DFT results

At the r2SCAN level, C11H8BrN3O3 in P21 shows a r²SCAN bandgap excluding SOC of 2.25 eV. According to r2SCAN, Rb2LiAlBi2 in Ibam, no. 72 has a r²SCAN bandgap excluding SOC of 1.07 eV. At the r2SCAN level, FrTl3Cl4 in Cmmm shows a r²SCAN bandgap excluding SOC of 3.18 eV. According to r2SCAN, C21H15BiO6 in R3, no. 146 has a r²SCAN bandgap excluding SOC of 3.66 eV. According to r2SCAN, NaGeH in P21/m has a r²SCAN bandgap excluding SOC of 0.44 eV. At the r2SCAN level, SnI4 in P-43m, no. 215 shows a r²SCAN bandgap excluding SOC of 1.14 eV. In experiments on SnI4 (Pa-3), the optical gap is 2.6 eV (film, UV-vis absorption). According to r2SCAN, Ge(N2H6)F6·H2O in Pnma, no. 62 has a r²SCAN bandgap excluding SOC of 6.78 eV. At the r2SCAN level, LaP7 in P21/c, no. 14 shows a r²SCAN bandgap excluding SOC of 1.05 eV. At the r2SCAN level, ZnTiF6 in R-3, no. 148 shows a r²SCAN bandgap excluding SOC of 4.63 eV. According to r2SCAN, Na2UTiN4 in P2/m, no. 10 has a r²SCAN bandgap excluding SOC of 0.67 eV. According to r2SCAN, Na2Tl2PtO6 in C2/m, no. 12 has a r²SCAN bandgap excluding SOC of 1.36 eV. At the r2SCAN level, RbCdBr2F in P21/m shows a r²SCAN bandgap excluding SOC of 3.61 eV.